Computed values

Q: What does r2SCAN+rVV10 shifted to the HSE06 gap give for monoclinic HfSc$_2$K$_2$Se$_6$ [C2/m]?
A: The refractive index along c* at a wavelength of 589 nm is 2.42, the refractive index at 589 nm for light polarized along a is 2.85 and the refractive index at 589 nm for light polarized along b is 2.85.

Task: estimate the r²SCAN result for cubic RhNi$_8$Se$_8$ [Fm$\bar{3}$m].
Answer: Bader partial charge averaged over Ni sites 0.34 e, Bader partial charge averaged over Rh sites 0.27 e and Bader partial charge averaged over Se sites -0.38 e

Q: What does r2SCAN+rVV10 give for N_O (site 1 of 4) in monazite CrLaO₄ (1 in every 16 substituted) (remark: doubtful: it includes the strain energy of another functional's geometry)?
A: The ΔE$_{sub}$ is 3.06 eV.

Q: What does HSE06 with spin–orbit coupling give for electrons in Ag2ZnSnTe4 [I-4]?
A: The Seebeck coefficient at 600 K and a carrier concentration of 1e+18 cm⁻³ is -391 μV/K, the Seebeck coefficient at 600 K and a carrier concentration of 1e+19 cm⁻³ is -232 μV/K, the Seebeck coefficient at 600 K and a carrier concentration of 1e+20 cm⁻³ is -120 μV/K and the Seebeck coefficient at 600 K and a carrier concentration of 1e+21 cm⁻³ is -50 μV/K.

Q: What does r2SCAN+U shifted to the HSE06 gap give for monoclinic BaTi$_2$P$_4$O$_{14}$ [C2/c]?
A: The refractive index at 589 nm for light polarized at 47° to a is 1.70, the refractive index at 589 nm for light polarized along b is 1.70 and the refractive index at 34° from [001] at a wavelength of 589 nm is 1.73.

Q: What does r2SCAN+rVV10 give for monoclinic SnHgAg$_2$SeS$_3$ [Cm]?
A: The bulk modulus K is 51 GPa.

Task: estimate the r²SCAN result for tetragonal PdRh$_2$CaC [P4/mmm].
Answer: maximum ρλ over the transport axes 40.8 ×10⁻¹⁶ Ω m²

Task: estimate the r2SCAN with HSE06 band edges result for N on O's site in Ag3BiO3 [I41] (site 8b at 0.04 0.91 0.66, in equilibrium with the phases into which the crystal would decompose).
Answer: E$_{form}$ at the VBM (q = +1) 4.20 eV, E$_{form}$ at the VBM (q = 0) 4.20 eV and E$_{form}$ at the VBM (q = -1) 5.29 eV

Q: What does LDA give for a neutral H interstitial defect in orthorhombic Mg$_2$OS [Pmmn] (32 atoms/cell)?
A: The computed largest gap near E$_F$ is 2.944 eV and the computed highest occupied to lowest unoccupied eigenvalue gap is 0.000 eV.

Q: What does r²SCAN give for a (110) slab of tetragonal Sn$_2$BeMgP$_4$ [I$\bar{4}$] (BeSnP$_2$-terminated, with P beneath and, on the other side, P-terminated, with MgSn beneath)?
A: The avg. surface energy γ$_s$ is 0.86 J/m2, the energy separation of unfilled surface states below the conduction-band bottom is 0.47 eV and the mean tensile surface stress averaged over in-plane directions is 0.6 N/m.

Task: estimate the PBEsol+DMFT result for monoclinic Ni$_2$PdCo$_3$ [P2/m].
Answer: largest screened d-shell local moment in the paramagnetic phase 1.405 Bohr magnetons, highest instantaneous on-site magnetic moment of the d electrons 1.804 Bohr magnetons and quasi-particle mass in units of the bare band mass 3.346

Q: What does GGA-PBEsol give for orthorhombic Al$_2$In$_2$PAs$_3$ [Cmm2] (+3% equibiaxial strain in (001))?
A: The energy difference ΔE with respect to the unstrained lattice is 11.90 meV atom⁻¹ and the mean in-plane stress (negative in compression) is 2.543 GPa.

Task: estimate the r²SCAN result for triclinic Sb$_2$H$_3$P$_3$O$_9$ [P$\bar{1}$].
Answer: atomic volume 14.3 Å³/atom
In experiments on it, the volume is 13.85 Å³/atom (diffraction).

Task: estimate the r2SCAN+rVV10 result for a random mixed crystal of Mo$_{0.85}$Ru$_{0.15}$S$_2$ [R3m].
Answer: average Mo–S bond length 2.41 Å and average Ru–S bond length 2.37 Å

Task: estimate the r²SCAN result for cubic Th$_3$YAs$_4$ [Pm$\bar{3}$m].
Answer: E$_f$ -1.65 eV atom⁻¹

Task: estimate the r2SCAN with HSE06 band edges result for the Y vacancy in cubic ScY$_3$O$_6$ [Ia$\bar{3}$].
Answer: zero-phonon energy for electron capture at a centre of charge -2 3.40 eV, E$_{rel}$ (e⁻ capture at q = -2) 1.19 eV, average phonon energy for electron capture in charge state -2 50 meV, Huang–Rhys factor (lower bound) for electron capture in the -2 charge state 23.7, classical activation energy for non-radiative electron capture by a centre of charge -2 1.03 eV and free-to-bound emission peak (radiative electron capture, initial q = -2) 2.21 eV

Q: What does r2SCAN+rVV10 give for Na3AuTe2 [R-3c]?
A: The Au 5d orbital occupancy per atom is 9.8, the occupied Au 5d band center relative to the valence band maximum is -3.33 eV, the Te 5s orbital occupancy per atom is 1.8, the occupied Te 5s band center relative to the valence band maximum is -10.19 eV, the Te 5p orbital occupancy per atom is 5.0 and the occupied Te 5p band center relative to the valence band maximum is -1.38 eV.

Task: estimate the a dielectric-dependent hybrid with spin–orbit coupling result for BaZr$_{0.75}$Sn$_{0.25}$O$_3$/BaZrO$_3$ on a (001) BaZrO$_3$ substrate (remark: this method failed a lab check: barrier for electrons).
Answer: CBM of BaZrO$_3$ relative to BaZr$_{0.75}$Sn$_{0.25}$O$_3$ -0.193 eV

Task: estimate the r²SCAN result for MgMnN2 [R-3m].
Answer: energy gain of noncollinear order over the lowest collinear state 1.5 meV per magnetic atom, noncollinear stabilization energy with the crystal structure held fixed 3.1 meV per magnetic atom, energy lowering from the most stable planar or collinear to a non-coplanar spin structure 0.0 meV per magnetic atom, energy gain of the lowest magnetic state found (collinear or noncollinear) over the trial's own order 1.5 meV per magnetic atom, angle between moments on the nearest non-collinearly aligned neighbours 120 ° and net magnetisation per magnetic atom with non-collinear spins allowed 0.00 Bohr magnetons

Q: What does r2SCAN with HSE06 band edges give for a Ge substitutional on C in 3C-SiC (optimal growth conditions for forming the defect) (remark: further charges may be stable)?
A: The E$_{form}$ at the VBM (q = +1) is 3.52 eV and the E$_{form}$ at the VBM (q = 0) is 4.19 eV.

Task: estimate the r²SCAN result for tetragonal Bi$_2$PtLa [P4/nmm].
Answer: lowest Γ-point phonon frequency excluding acoustic modes (imaginary reported as negative) -52.33 cm^-1

Q: What does r²SCAN give for cubic ZnCuPd$_2$ [Fm$\bar{3}$m]?
A: The ε$_2$^inter(3 eV) is 9.6 and the ε$_2$^inter(5 eV) is 5.6.

Q: What does r2SCAN+rVV10 give for monoclinic Bi$_4$Au$_2$Pd [C2/m]?
A: The ε$_2$^inter(0.5 eV) is 119, the ε$_2$^inter(0.75 eV) is 81, the ε$_2$^inter(1 eV) is 54, the ε$_2$^inter(1.25 eV) is 38, the ε$_2$^inter(1.5 eV) is 29 and the ε$_2$^inter(2 eV) is 16.

Task: estimate the r2SCAN+rVV10 result for BiTaF8 [P21/m].
Answer: ω$_{max}$ 727 cm^-1, highest zone-center longitudinal optical phonon frequency 727 cm^-1, first moment of the normalized phonon density of states 268 cm^-1, θ$_D$ (from mean phonon frequency) 514 K, maximum phonon gap width Δω$_{max}$ 55 cm^-1 and ZPE 49.8 meV atom⁻¹

Task: estimate the r²SCAN result for orthorhombic Ga$_4$SrBa [Immm].
Answer: stiffness coefficient c$_{44}$ 27.1 GPa, stiffness coefficient c$_{55}$ 26.5 GPa and stiffness coefficient c$_{66}$ 38.9 GPa

Task: estimate the r²SCAN result for trigonal Pd$_2$IrMg$_6$ [P$\bar{3}$m1].
Answer: unscreened Drude plasma frequency ħω_p 5.30 eV, minimum unscreened plasma energy over polarizations 5.08 eV, lowest plasmon frequency 13.10 eV, localized surface plasmon resonance quality factor −ε$_1$/ε$_2$ at 633 nm 0.62, solar absorptance at zero transmittance 30 % and visible light transmittance of a 10 nm film 29 %

Task: estimate the r²SCAN result for orthorhombic InZn$_3$Hf$_4$ [Pmmm].
Answer: first-neighbor distance r(Hf–Zn) 2.87 Å and first-neighbor distance r(Hf–In) 2.94 Å

Q: What does r2SCAN with spin–orbit coupling give for tetragonal SnMnSr [P4/nmm]?
A: The magnetocrystalline anisotropy constant is 0.53 MJ/m³ and the MCA energy is 0.28 meV per magnetic atom.

Q: What does r²SCAN give for Au5Zn3 [P4/mmm] (+0.5% biaxial strain in the (001) plane)?
A: The lattice parameter along the a axis is 3.254 Å, the lattice parameter c is 12.21 Å, the mass per unit volume is 15.17 g/cm3, the nearest-neighbor distance averaged over all atoms is 2.699 Å, the minimum first-shell distance around Au is 2.678 Å and the maximum first-shell bond length around gold is 3.254 Å.

Q: What does r²SCAN give for Sc6Fe2Au [Immm]?
A: The E$_f$ is -0.21 eV atom⁻¹.

Task: estimate the r2SCAN shifted to the HSE06 gap result for orthorhombic CaNaF$_3$ [Pnma].
Answer: lowest photon energy with direct absorption coefficient α$_{dir}$ ≥ 1 μm⁻¹ 8.81 eV, computed onset energy in excess of the band gap E$_g$ 0.06 eV, lowest photon energy with direct absorption coefficient α$_{dir}$ ≥ 10 μm⁻¹ 9.33 eV, optical absorption coefficient for vertical transitions at a wavelength of 589 nm 0.00 per μm and ideal PCE at 0.5 μm absorber thickness (direct transitions only) 0.0 %

Task: estimate the GGA-PBEsol result for GaAlBAs3 [P3m1].
Answer: lowest Γ-point phonon frequency excluding acoustic modes (imaginary reported as negative) 58.43 cm^-1